| Formula | Space group | Theory | Volume [A^3/atom] | measured |
|---|---|---|---|---|
| anatase-type zirconium(IV) oxide | No. 141 | DFT-r2SCAN | 14.4 | ZrO2 (P21/c): volume 11.73 Å³/atom (298 K, diffraction) |
| ordered NbO$_{2}$I$_{0.5}$Br$_{0.5}$ | No. 6 | r2SCAN+rVV10 | 18.3 | - |
| LiCo$_{3}$Ge$_{2}$O$_{8}$ | No. 166 | r2SCAN+U | 9.9 | - |
| MgRuGe | No. 129 | DFT-r2SCAN | 17.2 | - |